r2SCAN+U predicts that NpKO₃ [Pnma] has a volume per atom of 16 Å³ per atom. r2SCAN+rVV10 gives Na2Hf8C7O2 [R-3m] a volume per atom of 13 Å³ per atom. r²SCAN gives ZrCuKTe₃ [P2₁/m] a volume per atom of 31 Å³ per atom. PBEsol gives Zr6PtAl2 [P-62m] a volume per atom of 20 Å³ per atom. r2SCAN+U predicts that NiCr3O6 [P-1] has a volume per atom of 10 Å³ per atom. r²SCAN predicts that La₄SSe₅ [Immm] has a volume per atom of 32 Å³ per atom. PBEsol predicts that TeO₃ [R3̄c] (-1.2% biaxial strain in the (0001) plane) has a volume per atom of 12 Å³ per atom. Measurements on unstrained TeO3 (R-3c) find a volume of 11.35 Å³/atom (diffraction). PBEsol gives Y₃NO₃ [R3̄m] a volume per atom of 15 Å³ per atom. r2SCAN+U gives ZrCo₃O₅ [P2₁/c] a volume per atom of 11 Å³ per atom. r2SCAN+U predicts that PdNiTlF₅ [Imma] has a volume per atom of 15 Å³ per atom. MS1 gives BaLaCuSe4 [I4mm] a volume per atom of 25 Å³ per atom. LDA predicts that SnLiN [P6₃mc] has a volume per atom of 14 Å³ per atom.